compound  space group  case  theory  volume per atom [A^3/atom]  experiment
Ga2ScAlO6  C2/m  -  CAM-B3LYP  10.1  -
RbPdVS4  I4/mcm  -  r²SCAN+rVV10  27.8  -
Sr3GaP3  Pnma  -  r²SCAN+rVV10  26.0  Sr3GaP3 (Cmce): volume 26.57 Å³/atom (200 K, diffraction)
Ca2LaYTe4  P2/m  -  r²SCAN+rVV10  31.4  -
BiGaO4  Cmmm  -  r²SCAN  11.8  -
Ba2FeScO5  Cmc21  -  r²SCAN+U  15.6  -
L12 Fe3Pt  -  -2.4% biaxial strain in the (110) plane  HSE  13.6  unstrained Fe3Pt (Pm-3m): volume 12.97 Å³/atom (diffraction)
MgZnHgO3  P2/m  -1% uniaxial strain along [001]  PET-OMAD-S+D3(BJ) (machine-learned potential)  11.4  -